DFT results

crystal & symmetry & system & observed & method & remark & result \\
\hline
Ba$_{5}$WN$_{5}$ & C2/m & - & - & r²SCAN+rVV10 & - & average electron effective mass 2.10 m_0 \\
Ta$_{5}$Rh & P4/mmm & Sn at the Ta position (site 2 of 3), 1-in-20 replacement & - & TM & doubtful: it includes the strain energy of another functional's geometry & ΔE$_{sub}$ -0.4 eV \\
Y$_{5}$Ir$_{4}$In & P4/mmm & - & - & r2SCAN meta-GGA & - & reflectivity at 450 nm 40 %; reflectivity at 550 nm 46 %; reflectivity at 633 nm 58 %; reflectivity at 650 nm 58 % \\
Nb$_{2}$O$_{3}$ (110) & C2/c & - & - & r2SCAN meta-GGA & - & surface energy 1.3 J/m^2 \\
RbSrPO4 & Pnma & - & - & r2SCAN meta-GGA & - & effective mass of electrons along the crystallographic b axis 0.44 m_0; electron effective mass along c 0.46 m_0; electron effective mass along [100] 0.48 m_0 \\
film of RuAl(110) on bixbyite-structured Sc$_{2}$O$_{3}$(110) & - & - & - & r²SCAN+rVV10 & this method failed a lab check: a work of adhesion's change between two substrates & ideal work of separation 1.34 J/m^2; adhesion energy W$_{ad}$ (capped at twice the metal's surface energy) 1.34 J/m^2; contact angle (CA) 120 degrees \\
Ti2Ni9As & P4/mmm & - & - & r2SCAN meta-GGA & - & (ρλ)_max (worst transport axis) 68.3 ×10⁻¹⁶ Ω m² \\
MnSeS & R3m & - & - & r²SCAN+rVV10 & - & calculated minimum vertical gap between the valence and conduction bands 0.51 eV \\
Na$_{4}$TlI$_{5}$ & Immm & - & - & HSE06 hybrid DFT & - & E$_{f}$ -1.3 eV per atom \\
Mg$_{5}$Au$_{2}$Sn$_{2}$ & Cmce & - & - & r2SCAN meta-GGA & - & plasma frequency 4.30 eV; r.m.s. Fermi speed 7.07 ×10⁵ m/s; product of resistivity and mean free path 20.2 ×10⁻¹⁶ Ω m²; smallest principal plasma frequency 3.79 eV; largest intraband plasma frequency 4.84 eV; figure of merit ρλ along the optimal transport axis 16.3 ×10⁻¹⁶ Ω m² \\
KSrCO$_{3}$F & P-6m2 & under biaxial strain of -3% in the (0001) plane & unstrained KSrCO3F (P-6m2): optical gap 6.36 eV (single crystal, UV transmission cut-off wavelength) & GW (G0W0 from PBE) & - & calculated minimum direct energy gap 6.845 eV \\
Ba$_{6}$PdSe$_{5}$ & C2/m & - & - & r²SCAN and r²SCAN+rVV10 & - & largest ω$_{LO}$ among the polar modes 168 cm-1 \\
PoBiBr & P3m1 & - & - & PET-MAD-S 1.6+D3(BJ) (machine-learned potential) & - & Voigt–Reuss–Hill shear modulus 11.89 GPa; Young's modulus (Voigt–Reuss–Hill average) 30.78 GPa; second-order elastic constant C$_{11}$ 48.35 GPa; second-order elastic constant C$_{12}$ 15.86 GPa; second-order elastic constant C$_{13}$ 17.84 GPa; second-order elastic constant C$_{33}$ 30.18 GPa \\
ZnSnP$_{2}$ & P-3m1 & - & ZnSnP2 (chalcopyrite, I-42d): density 4.527 g/cm³ (X-ray) & r2SCAN meta-GGA & - & theoretical density 4.50 g cm⁻³; decomposition energy (negative if stable) 110 meV atom⁻¹; atomization energy per atom 3.04 eV per atom; density of states at the Fermi level 0.17 per eV per atom \\
zircon-type ScVO$_{4}$ & I4$_{1}$/amd & at T = 300 K & - & r2SCAN meta-GGA & - & phonon frequency below which 50% of the heat is carried 139 cm-1; phonon frequency below which 90% of the heat is carried 357 cm-1 \\
Ta$_{2}$O$_{5}$ & C2 & - & - & r2SCAN meta-GGA & - & m$_{h}$* (4° from a*) 0.46 m_0; effective hole mass along a direction tilted 4° from the c axis 2.4 m_0; hole eff. mass (b direction) 4.4 m_0 \\